GaPtRhBa2 (space group P4/nmm) was studied in DFT (r2SCAN), where its formation energy relative to the convex hull equals 36 meV atom⁻¹, its cohesive energy equals 4.34 eV per atom, its total density of states (TDOS) at E_F equals 0.49 per eV per atom, its bare linear specific-heat coefficient γ_b equals 5.80 mJ/(mol K²), its ρ equals 7.24 g/cc and its formation energy per atom including spin-orbit coupling equals -0.696 eV per atom.

SrRh3Sn2 (space group P6/mmm) was studied in DFT (r2SCAN), where its formation energy relative to the convex hull equals 0.0 meV atom⁻¹, its cohesive energy equals 4.71 eV per atom, its total density of states (TDOS) at E_F equals 0.34 per eV per atom, its bare linear specific-heat coefficient γ_b equals 4.80 mJ/(mol K²), its ρ equals 8.62 g/cc and its formation energy per atom including spin-orbit coupling equals -0.600 eV per atom.

Co2HfSiC (space group Cmcm) was studied in DFT (r2SCAN), where its formation energy relative to the convex hull equals 127 meV atom⁻¹, its cohesive energy equals 6.12 eV per atom, its total density of states (TDOS) at E_F equals 0.32 per eV per atom, its bare linear specific-heat coefficient γ_b equals 3.80 mJ/(mol K²), its ρ equals 9.45 g/cc and its formation energy per atom including spin-orbit coupling equals -0.496 eV per atom.

Ni14PdPt (space group Amm2) was studied in DFT (r2SCAN), where its formation energy relative to the convex hull equals 46 meV atom⁻¹, its cohesive energy equals 4.66 eV per atom, its total density of states (TDOS) at E_F equals 0.88 per eV per atom, its bare linear specific-heat coefficient γ_b equals 33.1 mJ/(mol K²), its ρ equals 10.31 g/cc and its formation energy per atom including spin-orbit coupling equals 0.022 eV per atom.

Within r2SCAN+rVV10, TaSe2 (space group P63mc) is found to have a formation energy relative to the convex hull of 31 meV atom⁻¹, a cohesive energy of 5.49 eV per atom, a total density of states (TDOS) at E_F of 0.55 per eV per atom, a bare linear specific-heat coefficient γ_b of 3.87 mJ/(mol K²), a ρ of 8.40 g/cc and a formation energy per atom including spin-orbit coupling of -0.904 eV per atom. Measurements on TaSe2 (2H, P63/mmc) find a density of 8.66 g/cm³. Measurements on TaSe2 (P63/mmc) find a Sommerfeld coefficient of 4.5 mJ/(mol K²) (with the Fermi surface partly gapped by charge-density waves, from the heat capacity).

Within DFT (r2SCAN), LaNi2Zn3 (space group P6/mmm) is found to have a formation energy relative to the convex hull of 14 meV atom⁻¹, a cohesive energy of 3.30 eV per atom, a total density of states (TDOS) at E_F of 0.67 per eV per atom, a bare linear specific-heat coefficient γ_b of 9.42 mJ/(mol K²) and a ρ of 7.76 g/cc.

AlOs2V2 (space group I4/mmm) was studied in DFT (r2SCAN), where its formation energy relative to the convex hull equals 0.0 meV atom⁻¹, its cohesive energy equals 6.41 eV per atom, its total density of states (TDOS) at E_F equals 0.27 per eV per atom, its bare linear specific-heat coefficient γ_b equals 3.20 mJ/(mol K²), its ρ equals 12.6 g/cc and its formation energy per atom including spin-orbit coupling equals -0.556 eV per atom.

Ni4PrB (space group P6/mmm) was studied in DFT (r2SCAN), where its formation energy relative to the convex hull equals 0.0 meV atom⁻¹, its total density of states (TDOS) at E_F equals 0.38 per eV per atom, its bare linear specific-heat coefficient γ_b equals 5.46 mJ/(mol K²) and its ρ equals 8.38 g/cc.

Within r2SCAN+rVV10, ordered La2BiAs0.5P0.5 (space group P2/m) is found to have a formation energy relative to the convex hull of 33 meV atom⁻¹, a cohesive energy of 5.11 eV per atom, a total density of states (TDOS) at E_F of 0.09 per eV per atom, a bare linear specific-heat coefficient γ_b of 0.84 mJ/(mol K²), a ρ of 6.96 g/cc and a formation energy per atom including spin-orbit coupling of -1.535 eV per atom.

Ba2MgTaO6 (space group Fm-3m) was studied in DFT (r2SCAN), where its formation energy relative to the convex hull equals 77 meV atom⁻¹, its cohesive energy equals 6.10 eV per atom, its total density of states (TDOS) at E_F equals 0.48 per eV per atom, its bare linear specific-heat coefficient γ_b equals 11.3 mJ/(mol K²), its ρ equals 6.94 g/cc and its formation energy per atom including spin-orbit coupling equals -3.016 eV per atom.

Within DFT (r2SCAN), RuMn5V6 (space group Immm) is found to have a formation energy relative to the convex hull of 2 meV atom⁻¹, a cohesive energy of 4.45 eV per atom, a total density of states (TDOS) at E_F of 0.50 per eV per atom, a bare linear specific-heat coefficient γ_b of 14.0 mJ/(mol K²) and a ρ of 7.04 g/cc.

Within DFT (r2SCAN), RuNi2La8 (space group C2/m) is found to have a formation energy relative to the convex hull of 84 meV atom⁻¹, a cohesive energy of 4.42 eV per atom, a total density of states (TDOS) at E_F of 0.97 per eV per atom, a bare linear specific-heat coefficient γ_b of 25.2 mJ/(mol K²) and a ρ of 6.18 g/cc.

Within DFT (r2SCAN), Sc2Pt3CuSi4 (space group P-4m2) is found to have a formation energy relative to the convex hull of 2 meV atom⁻¹, a cohesive energy of 5.69 eV per atom, a total density of states (TDOS) at E_F of 0.44 per eV per atom, a bare linear specific-heat coefficient γ_b of 10.3 mJ/(mol K²), a ρ of 8.91 g/cc and a formation energy per atom including spin-orbit coupling of -0.917 eV per atom.

Within DFT (r2SCAN), Al5Rh4Co (space group P4/mmm) is found to have a formation energy relative to the convex hull of 2 meV atom⁻¹, a cohesive energy of 5.48 eV per atom, a total density of states (TDOS) at E_F of 0.21 per eV per atom, a bare linear specific-heat coefficient γ_b of 5.0 mJ/(mol K²) and a ρ of 7.82 g/cc.

manganese diselenide (MnSe2) (space group R-3m) was studied in r2SCAN+rVV10, where its formation energy relative to the convex hull equals 6 meV atom⁻¹, its cohesive energy equals 3.63 eV per atom, its total density of states (TDOS) at E_F equals 0.25 per eV per atom, its bare linear specific-heat coefficient γ_b equals 1.74 mJ/(mol K²) and its ρ equals 5.48 g/cc.

Zn5Cu4Mn (space group P4/mmm) was studied in DFT (r2SCAN), where its formation energy relative to the convex hull equals 19 meV atom⁻¹, its cohesive energy equals 2.72 eV per atom, its total density of states (TDOS) at E_F equals 0.28 per eV per atom, its bare linear specific-heat coefficient γ_b equals 6.5 mJ/(mol K²) and its ρ equals 8.23 g/cc.

Within DFT (r2SCAN), ErV2Ga4 (space group I4/mmm) is found to have a formation energy relative to the convex hull of 0.0 meV atom⁻¹, a total density of states (TDOS) at E_F of 0.48 per eV per atom, a bare linear specific-heat coefficient γ_b of 7.98 mJ/(mol K²), a ρ of 7.96 g/cc and a net magnetisation without the 4f contribution of 0.00 μB per formula unit.

SrBi3Ru4O14 (space group C2) was studied in DFT (r2SCAN), where its formation energy relative to the convex hull equals 0.0 meV atom⁻¹, its cohesive energy equals 4.78 eV per atom, its total density of states (TDOS) at E_F equals 0.21 per eV per atom, its bare linear specific-heat coefficient γ_b equals 11.0 mJ/(mol K²), its ρ equals 8.01 g/cc and its formation energy per atom including spin-orbit coupling equals -1.370 eV per atom.

Within DFT (r2SCAN), gamma titanium monoaluminide (TiAl) is found to have a formation energy relative to the convex hull of 0.0 meV atom⁻¹, a cohesive energy of 4.58 eV per atom, a total density of states (TDOS) at E_F of 0.76 per eV per atom, a bare linear specific-heat coefficient γ_b of 3.58 mJ/(mol K²) and a ρ of 3.86 g/cc. When TiAl (L1_0, P4/mmm) is measured, the cohesive energy is 4.51 eV per atom. When TiAl (γ, tetragonal, P4/mmm) is measured, the density is 3.84 g/cm³.

RhCoS4 (space group P2_1/c) was studied in DFT (r2SCAN), where its formation energy relative to the convex hull equals 6 meV atom⁻¹, its cohesive energy equals 4.18 eV per atom, its total density of states (TDOS) at E_F equals 0.23 per eV per atom, its bare linear specific-heat coefficient γ_b equals 3.30 mJ/(mol K²) and its ρ equals 5.34 g/cc.

Within DFT (r2SCAN), Sn2Au2Mg5 (space group Cmce) is found to have a formation energy relative to the convex hull of 98 meV atom⁻¹, a cohesive energy of 2.75 eV per atom, a total density of states (TDOS) at E_F of 0.31 per eV per atom, a bare linear specific-heat coefficient γ_b of 6.66 mJ/(mol K²), a ρ of 6.34 g/cc and a formation energy per atom including spin-orbit coupling of -0.324 eV per atom.

Within DFT (r2SCAN), Zn2RuHf3 (space group P4/mmm) is found to have a formation energy relative to the convex hull of 23 meV atom⁻¹, a cohesive energy of 5.15 eV per atom, a total density of states (TDOS) at E_F of 0.22 per eV per atom, a bare linear specific-heat coefficient γ_b of 3.06 mJ/(mol K²), a ρ of 12.21 g/cc and a formation energy per atom including spin-orbit coupling of -0.433 eV per atom.

Rh2MgSi (space group Fm-3m) was studied in DFT (r2SCAN), where its formation energy relative to the convex hull equals 0.0 meV atom⁻¹, its cohesive energy equals 5.11 eV per atom, its total density of states (TDOS) at E_F equals 0.24 per eV per atom, its bare linear specific-heat coefficient γ_b equals 2.24 mJ/(mol K²) and its ρ equals 8.14 g/cc.

Ni10HfSc (space group Pmmm) was studied in DFT (r2SCAN), where its formation energy relative to the convex hull equals 40 meV atom⁻¹, its cohesive energy equals 5.01 eV per atom, its total density of states (TDOS) at E_F equals 0.71 per eV per atom, its bare linear specific-heat coefficient γ_b equals 20.0 mJ/(mol K²), its ρ equals 9.03 g/cc and its formation energy per atom including spin-orbit coupling equals -0.263 eV per atom.

Within DFT (r2SCAN), Pd2MnSc3 (space group Pmmm) is found to have a formation energy relative to the convex hull of 33 meV atom⁻¹, a cohesive energy of 4.54 eV per atom, a total density of states (TDOS) at E_F of 0.68 per eV per atom, a bare linear specific-heat coefficient γ_b of 9.60 mJ/(mol K²) and a ρ of 6.13 g/cc.

Within DFT (r2SCAN), ZnPtCoHf (space group F-43m) is found to have a formation energy relative to the convex hull of 27 meV atom⁻¹, a cohesive energy of 5.21 eV per atom, a total density of states (TDOS) at E_F of 0.28 per eV per atom, a bare linear specific-heat coefficient γ_b of 2.60 mJ/(mol K²), a ρ of 13.68 g/cc and a formation energy per atom including spin-orbit coupling of -0.653 eV per atom.

Within DFT (r2SCAN), Pd12Mg3Te (space group P4/mmm) is found to have a formation energy relative to the convex hull of 43 meV atom⁻¹, a cohesive energy of 3.94 eV per atom, a total density of states (TDOS) at E_F of 0.91 per eV per atom, a bare linear specific-heat coefficient γ_b of 34.4 mJ/(mol K²), a ρ of 9.87 g/cc and a formation energy per atom including spin-orbit coupling of -0.395 eV per atom.

Zn3Pd12As (space group P4/mmm) was studied in DFT (r2SCAN), where its formation energy relative to the convex hull equals 80 meV atom⁻¹, its cohesive energy equals 3.82 eV per atom, its total density of states (TDOS) at E_F equals 0.88 per eV per atom, its bare linear specific-heat coefficient γ_b equals 33.3 mJ/(mol K²) and its ρ equals 10.96 g/cc.

Ti5WC6 (space group C2/m) was studied in DFT (r2SCAN), where its formation energy relative to the convex hull equals 0.0 meV atom⁻¹, its cohesive energy equals 7.29 eV per atom, its total density of states (TDOS) at E_F equals 0.28 per eV per atom, its bare linear specific-heat coefficient γ_b equals 8.0 mJ/(mol K²), its ρ equals 6.77 g/cc and its formation energy per atom including spin-orbit coupling equals -0.865 eV per atom.

Al2CoNb3C (space group Fd-3m) was studied in DFT (r2SCAN), where its formation energy relative to the convex hull equals 0.0 meV atom⁻¹, its cohesive energy equals 6.13 eV per atom, its total density of states (TDOS) at E_F equals 0.50 per eV per atom, its bare linear specific-heat coefficient γ_b equals 8.19 mJ/(mol K²) and its ρ equals 6.88 g/cc.

AlMg3Sr4 (space group P4/mmm) was studied in DFT (r2SCAN), where its formation energy relative to the convex hull equals 62 meV atom⁻¹, its cohesive energy equals 2.05 eV per atom, its total density of states (TDOS) at E_F equals 0.77 per eV per atom, its bare linear specific-heat coefficient γ_b equals 14.56 mJ/(mol K²) and its ρ equals 2.65 g/cc.

CuNi5Te8 (space group F-43m) was studied in DFT (r2SCAN), where its formation energy relative to the convex hull equals 6 meV atom⁻¹, its cohesive energy equals 3.44 eV per atom, its total density of states (TDOS) at E_F equals 0.59 per eV per atom, its bare linear specific-heat coefficient γ_b equals 19.6 mJ/(mol K²), its ρ equals 7.40 g/cc and its formation energy per atom including spin-orbit coupling equals -0.197 eV per atom.